r2SCAN run on tetragonal Pd₉BiSb₂ (space group P4/mmm, No. 123) finished: Fermi-level density of states = 0.90 per eV per atom
r2SCAN shifted to the HSE06 gap run on trigonal NaPrFeH₆ (space group P3m1, No. 156) finished: zero-frequency electronic refractive index = 2.23, optical dielectric constant = 4.98, refractive index at 589 nm = 2.33, birefringence Δn at long wavelengths = 0.126, birefringence value (Δn) at λ = 589 nm = 0.146, Abbe number = 16
HSEsol run on orthorhombic lithium nickel phosphate (space group Pnma, No. 62) finished: lattice constant a = 9.941 angstrom, b-axis lattice constant = 5.790 angstrom, cell parameter along the c axis = 4.637 angstrom [experiment: a = 10.033, b = 5.857, c = 4.679 Å (powder X-ray diffraction, on the paper's own axes)]
r2SCAN run on monoclinic Ti₄Nb₂C₃Sb₃ (space group C2/c, No. 15) finished: mean Bader charge on titanium atoms = 1.50 e, mean Bader charge on niobium atoms = 1.33 e, mean Bader charge on carbon atoms = -2.00 e, mean Bader charge on antimony atoms = -0.89 e
r2SCAN run on hexagonal TiNi₆In (space group P6̄m2, No. 187) finished: average QTAIM atomic volume of Ti = 9.4 Å3, average QTAIM atomic volume of Ni = 12.2 Å3, average QTAIM atomic volume of In = 13.7 Å3
HSE06+SOC run on Zr3Pd4Bi2Sb2 (space group I-42m), holes finished: peak relaxation-time-normalized power factor at 300 K = 14 ×10¹⁰ W/(m K² s), peak relaxation-time-normalized power factor at 600 K = 36 ×10¹⁰ W/(m K² s), peak relaxation-time-normalized power factor at 900 K = 51 ×10¹⁰ W/(m K² s)
r2SCAN+U run on orthorhombic Bi₁₂FeO₂₀ (space group I222, No. 23) finished: net spin moment = 0.12 μB/atom
HSE06+BSE run on monoclinic PTaO₄ (space group Cm, No. 8) finished: E_b^exc of the direct-exciton ground state = 0.529 eV, photon energy of the first optically allowed exciton resonance = 2.929 eV, 589 nm refractive index with excitonic contributions included = 2.369
HSE06 run on 3R-copper indium oxide finished: calculated energy gap = 1.73 eV
r2SCAN+rVV10 run on orthorhombic Pb₂GeSbS₅ (space group Cmc2₁, No. 36), Sb-121 Moessbauer spectrometry finished: chemical isomer shift of antimony with respect to InSb = -6.82 mm/s, nuclear quadrupole coupling constant of antimony = 6.64 mm/s, electric field gradient V_zz at Sb = -15.1 ×10²¹ V/m², asymmetry parameter η of the Sb EFG tensor = 0.56
r2SCAN run on RhPtGe4 (space group C2/c) finished: V/N = 17.8 Å³ per atom
r2SCAN+rVV10 run on Li3Ca2Rh9As7 (space group P-6) finished: net spin moment = 0.00 μB/atom
MACE-MPA-0 (machine-learned potential) run on orthorhombic Sc₃ZnC (space group Cmcm, No. 63) finished: formation energy from the elements = -0.42 eV atom⁻¹
r2SCAN+rVV10 run on Fm-3m LiBr(100) on I4/mcm Ba3TiS5(001) finished: work of separation = 0.421 J m-2, shortest interatomic distance across the interface = 2.24 angstrom, potential step due to the interface dipole = 0.343 eV
r2SCAN run on tetragonal Y₅GeAs₄ (space group I4/m, No. 87) finished: incompressibility = 79 GPa
r2SCAN run on SrIrPd2Al4 (space group R-3m) finished: average QTAIM atomic volume of Sr = 21.6 Å3, average QTAIM atomic volume of Ir = 27.0 Å3, average QTAIM atomic volume of Pd = 27.5 Å3, average QTAIM atomic volume of Al = 11.6 Å3
r2SCAN run on monoclinic CoIr₂Te₆ (space group C2/m, No. 12) finished: DOS at E_F with SOC = 0.27 per eV per atom
r2SCAN run on trigonal AgUNbO₆ (space group P3̄1c, No. 163) finished: electron effective mass = 25.00 m_e
DSH run on trigonal GaBN₂ (space group P3m1, No. 156), ε_biax = +2% in the (0001) plane finished: calculated minimum direct band gap = 5.197 eV
r2SCAN+SOC run on cubic NaPt₃O₄ (space group Pm3̄n, No. 223) (remark: The undoped crystal's own electrons and holes change the coefficient by 10 μV/K or more up to 10²¹ per cm³ at 300 K, up to 10²¹ at 600 K and up to 10²¹ at 900 K, and the second set's often at heavier doping and lower temperature too. Those values hang on the overlap, and on giving electrons and holes the same relaxation time. r2SCAN can close a real gap) finished: intrinsic carrier density at 300 K = 3.2e+21 cm^-3, intrinsic carrier density at 600 K = 3.2e+21 cm^-3, intrinsic carrier density at 900 K = 3.3e+21 cm^-3
r2SCAN+rVV10 run on Mg5Te4Se (space group P3m1) finished: elastic stiffness C11 = 59.1 GPa, elastic stiffness C12 = 33.1 GPa, elastic stiffness C13 = 28.1 GPa, elastic stiffness C33 = 64.5 GPa, elastic stiffness C44 = 11.5 GPa, elastic stiffness C14 = -0.3 GPa
r2SCAN+DMFT at 600 K with a fixed double counting, paramagnetic run on tetragonal FeCoAl₂ (space group P4/mmm, No. 123), double counting: fixed, kelvin: 600 finished: energy gap from paramagnetic DMFT = 0.0 eV
r2SCAN+rVV10 with HSE06 band edges run on Au(100) (Fm3̄m)/Zn₂SnO₄(010) (Imma) [spinel (110)] contact (remark: this method failed a lab check: a barrier's change between two metals on one substrate) finished: Φ_Bn = 0.868 eV, Φ_Bp = 1.95 eV
r2SCAN run on tetragonal Zr₄NbZn₃ (space group P4/mmm, No. 123) finished: shortest Zr–Zn distance = 2.90 angstrom, shortest Zr–Nb distance = 2.93 angstrom